Computed values

Within r²SCAN+rVV10, α-ruthenium(III) iodide (R3̄) is found to have a magnetization M of 0.25 Bohr magnetons per atom.
Ni₆PtPd₃ (Pm) (Pm order with 54% unlike pairs) was studied in HISS, where its magnetization M equals 0.74 Bohr magnetons per atom.
Cu3Au-type Ni₃Mn (+2% uniaxial strain along [001], other dimensions held) was studied in r2SCAN meta-GGA, where its magnetization M equals 1.40 Bohr magnetons per atom. In experiments on unstrained Ni3Mn (Cu3Au type (L1_2), Pm-3m), the saturation moment per atom is 1.02 μB.
a (101)-oriented Fe₂SrP₂ surface (I4/mmm) (3.6 Å film) was studied in r2SCAN meta-GGA, where its magnetization M equals 0.98 Bohr magnetons per atom.
Within r2SCAN meta-GGA, cubic antiperovskite Ba3SbN (Pm-3m) is found to have a magnetization M of 0.00 Bohr magnetons per atom.
a (101)-oriented ThCr2Si2-type Co₂LaP₂ surface (3.5 Å film) was studied in DFT-LDA, where its magnetization M equals 0.16 Bohr magnetons per atom.
Al₂O₃ (alumina) (R3̄) was studied in r2SCAN meta-GGA, where its magnetization M equals 0.00 Bohr magnetons per atom.
Within AM05, Pd₅MnP (P4/mmm) is found to have a magnetization M of 0.63 Bohr magnetons per atom. Measurements on it find a saturation moment per atom of 0.5714 μB (anti-CeCoIn5-type tetragonal, powder, 2 K, isothermal magnetization).
Within HSE06 hybrid DFT, TiCo6Si5 (Cmmm) (at 1.5 GPa) is found to have a magnetization M of 0.50 Bohr magnetons per atom.
Within r2SCAN meta-GGA, Fe₂PuSi₂ (C2/m) is found to have a magnetization M of 0.00 Bohr magnetons per atom.
SrNiO₃ (strontium nickelate) (P6₃mc) was studied in r2SCAN meta-GGA, where its magnetization M equals 0.00 Bohr magnetons per atom.
Within HSE06+D3, Ga₁₂PoS₁₁ (P31m) is found to have a magnetization M of 0.00 Bohr magnetons per atom.
PuMn₂CsCl₈ (R3̄) was studied in r²SCAN+U, where its magnetization M equals 1.25 Bohr magnetons per atom.
Within r2SCAN meta-GGA, Ir₆MnCr (P4/mmm) is found to have a magnetization M of 0.46 Bohr magnetons per atom.
NpCsF₅ (C2/c) was studied in r²SCAN+U, where its magnetization M equals 0.00 Bohr magnetons per atom.
Co₅USi₃ (P4/mmm) (+2.25% biaxial strain in the (001) plane) was studied in r2SCAN meta-GGA (remark: doubtful), where its magnetization M equals 0.45 Bohr magnetons per atom.